According to r2SCAN+rVV10, monoclinic ordered Rb1.5K0.5PdAs (space group Pm) has a number of electrons in occupied 4s states per As atom of 1.7, a DOS-weighted average of E − E_F over occupied As 4s states of -10.05 eV, a number of electrons in occupied 4p states per As atom of 4.3 and a DOS-weighted average of E − E_F over occupied As 4p states of -1.75 eV. At the r2SCAN level, hexagonal Zr3Ti2Al3 (space group P6_3/mcm) shows a net magnetic moment μ of 0.0 μ_B/atom. At the PBEsol ΔSCF, scaled to measurement level, monoclinic Li4BaSrCaSi2N6 (space group C2) shows an estimated E_abs (Ce³⁺, lowest 4f→5d) of 2.41 eV. At the r2SCAN + SOC level, conduction-band electrons in tetragonal SrSnF4 (space group P4/nmm) shows a maximum power factor divided by relaxation time at 300 K of 13 ×10¹⁰ W/(m K² s), a maximum power factor divided by relaxation time at 600 K of 25 ×10¹⁰ W/(m K² s) and a maximum power factor divided by relaxation time at 900 K of 37 ×10¹⁰ W/(m K² s). At the r2SCAN with HSE06 band edges level, Sb on Ge's site in Ag2SnGeS4 (space group Pmn21) shows an emission FWHM at 300 K for electron capture in charge state 0 of 0.44 eV. At the r2SCAN0 level, monoclinic CaTi2S5 (space group C2) shows a volume of 21 Å3/atom. At the r2SCAN+rVV10 level, monoclinic C10H8Au2Br6N2 (space group C2/c) shows a ⟨V_Bader⟩(N) of 11.9 Å^3, a ⟨V_Bader⟩(H) of 6.1 Å^3, a ⟨V_Bader⟩(Au) of 22.0 Å^3, a ⟨V_Bader⟩(C) of 10.3 Å^3 and a ⟨V_Bader⟩(Br) of 35.7 Å^3. According to r2SCAN+rVV10 and r2SCAN, hexagonal La3MgAlSe7 (space group P6_3) has a frequency of the most intense IR-active phonon of 163 cm-1, an intensity of the strongest IR band of 959 km/mol, an infrared intensity sum of 4065 km/mol and a largest ω_LO among the polar modes of 398 cm-1.